Calculated properties

When hcp Cd in P63/mmc (+0.8% strain applied along the [0001] axis) is calculated with r²SCAN, the volume is 22.2 Å³/atom. Experimentally, unstrained Cd (P63/mmc) has a volume of 21.59 Å³/atom (diffraction).

We ran PET-OMat-S (machine-learned potential) on Al2PAs in R3m and found that its volume is 22.2 Å³/atom.

We ran r²SCAN on ReRh in Pmma and found that its volume is 14.0 Å³/atom.

We ran r2SCAN+rVV10 on Sn(NH2)2F2 in C2/m and found that its volume is 9.2 Å³/atom. Measurements on it find a volume of 9.46 Å³/atom (293 K, diffraction).